r²SCAN gives Mg5La [Cmmm, orthorhombic] a La-site V_zz of 3.52 ×10²¹ V/m², an asymmetry parameter η of the La EFG tensor of 0.77, a magnitude of C_Q(La) of 17.5 MHz and a highest nuclear quadrupole resonance frequency of lanthanum of 3.52 MHz.

HSE06 predicts that CaNaRb2F6 [Fm-3m, cubic] (remark: doubtful: a missing or small moment may come from starting with too little spin, or none) has a near-Fermi-level density of states (DOS, window half-width ≈ 0.2 eV) of 1.344 states/eV per atom.

r2SCAN+rVV10 gives C13H14Br2 [P-1, triclinic] an electron effective mass m_n* (density of states) of 9.9 m_e, an effective density of states for electrons at T = 300 K of 7.8e+20 cm^-3, an E_CB2 − E_CB1 of 0.00 eV, a valence-band hole effective mass of 6.0 m_e, a hole density-of-states effective mass of 8.6 m_e and a N_v at 300 K of 6.4e+20 cm^-3.

PET-OMat-S+D3(BJ) (machine-learned potential) gives In2O3 [C2/m] (at 5 GPa) a mean atomic volume of 12.2 Å3/atom. Experiment gives In2O3 (R-3c) at ambient pressure a volume of 12.61 Å³/atom (diffraction).

r2SCAN+SOC gives Sn3SeS2 [P-3m1, trigonal] (remark: The undoped crystal's own electrons and holes change the coefficient by 10 μV/K or more up to 10¹⁹ per cm³ at 300 K, up to 10²⁰ at 600 K and up to 10²⁰ at 900 K, and the second set's often at heavier doping and lower temperature too. Those values, of which some even have their sign reversed, hang on the gap, and on giving electrons and holes the same relaxation time. r2SCAN usually makes a gap too narrow. HSE06 gives these bands a gap of 0.16 eV) an intrinsic Seebeck coefficient at 600 K of -34 μV K⁻¹ and an intrinsic Seebeck coefficient at 900 K of -17 μV K⁻¹.

GGA-PBEsol gives NaAsTe2 [R-3m, rhombohedral] a calculated band-gap energy of 0.73 eV.

r²SCAN gives TiSi (titanium monosilicide) [P213, cubic] an E_form of -0.47 eV per atom. In the lab, TiSi (Pnma) shows a formation enthalpy of -145 kJ/mol (direct reaction calorimetry).

r²SCAN gives ZnNiHf2N [P4/nmm, tetragonal] a mean atomic volume of 13.8 Å3/atom.

r2SCAN+U predicts that Ga4MnO8 [C2/m, monoclinic] (temp. 300 K) has a median heat-carrier speed in the most thermally conductive direction of 2.9 km/s and a median τ of heat-carrying phonons along the κ_max direction of 9.6 ps.

r2SCAN+rVV10 gives LuSBr [Pmmn] (at 300 K) a κ_L along a of 7.2 W/m·K, a phonon thermal conductivity along b of 5.6 W/m·K and a κ_L along c of 0.70 W/m·K.

r2SCAN+rVV10 gives Ag4Au3Ga [I4/mmm] a G of 31 GPa and an E of 85 GPa.

r²SCAN predicts that the ZrAl3-type Pd3Mg (116) surface has a workfunction of 4.52 eV.

r²SCAN gives AlCuGe [F-43m, cubic] a G of 41.6 GPa, an E of 110 GPa, a Poisson's ratio σ of 0.32, a ρ of 5.71 g/cm3, a modulus of hydrostatic compression of 102 GPa and a universal anisotropy index A^U of 0.91.

r2SCAN+rVV10 with HSE06 band edges predicts that CaFI on HfNI (remark: this method failed a lab check: barrier for holes) has a valence-band edge of HfNI above that of CaFI of 1.81 eV.

r²SCAN gives the ordered Hf0.5Ti1.5As (001) surface [I4mm, tetragonal] a specific surface energy of 1.87 J/m^2.

r2SCAN+rVV10 gives Ba8Bi4O3 [I4/mmm] a small-sphere absorption in water over the 400–700 nm range of 8.6 μm²/μm³ and a small-sphere absorption in water over the 700–1350 nm range of 11 μm²/μm³.

HISS predicts that Zr2CaSO8 [Cmmm, orthorhombic] has a lowest optical phonon frequency at Γ (imaginary shown as negative) of 55.13 1/cm.

phonons alone in r2SCAN, at 300 K gives NbZrC2 [R-3m, rhombohedral] a mean free path of conduction electrons at 300 K with the r2SCAN meta-GGA of 5.1 nm.

r²SCAN predicts that BaNi2Zn9 [I41/amd] has an ε″ (interband, 0.5 eV) of 118, an ε″ (interband, 0.75 eV) of 67, an ε″ (interband, 1 eV) of 38, an ε″ (interband, 1.25 eV) of 27, an ε″ (interband, 1.5 eV) of 26 and an ε″ (interband, 2 eV) of 23.

r2SCAN+rVV10 gives 2H-molybdenum diselenide [P63/mmc, hexagonal] a ΔE_hull of 0.0 meV atom⁻¹, an E_coh of 4.56 eV per atom and a ρ of 6.81 g/cm3. Measurements on it find a cohesive energy of 4.55 eV per atom (heats of formation) and a density of 6.9 g/cm³.

r²SCAN gives zinc blende mercury selenide a Hill shear modulus of 13.72 GPa, a polycrystalline Young's modulus (Hill) of 37.72 GPa, a stiffness matrix element C11 of 59.50 GPa, a stiffness matrix element C12 of 45.29 GPa, a stiffness matrix element C44 of 21.29 GPa and a Poisson's ratio ν_H in the Hill approximation of 0.374. In the lab, it shows a shear modulus of 14.8 GPa (isotropic average of measured elastic constants), a C11 of 62.2 GPa (ultrasonic wave velocities), a C12 of 43.1 GPa (single crystal, 298 K), a C44 of 22 GPa (at 300 K, by pulse-echo sound-velocity measurements) and a Poisson's ratio of 0.361 (isotropic average of measured elastic constants).

r2SCAN+rVV10 gives amorphous C43Si31H26 (2.373 g/cc) (remark: a learned potential made the glass; this method failed its lab check; its conductivities tend to be low) a κ_AF(100 K) of 0.411 W/m·K, a κ_AF(150 K) of 0.647 W/m·K, a κ_AF(200 K) of 0.819 W/m·K, a κ_AF(250 K) of 0.942 W/m·K, a κ_AF(400 K) of 1.15 W/m·K and a κ_AF(500 K) of 1.21 W/m·K.

r2SCANh predicts that SrCN2 (strontium cyanamide) [I4/mcm, tetragonal] has a net spin moment of 0.00 μ_B/atom.

r2SCAN+rVV10 shifted to the HSE06 gap predicts that CsBe2SbCl8 [R-3] has a refractive index at 589 nm (E ⊥ c) of 1.98 and a c-axis refractive index at 589 nm of 2.00.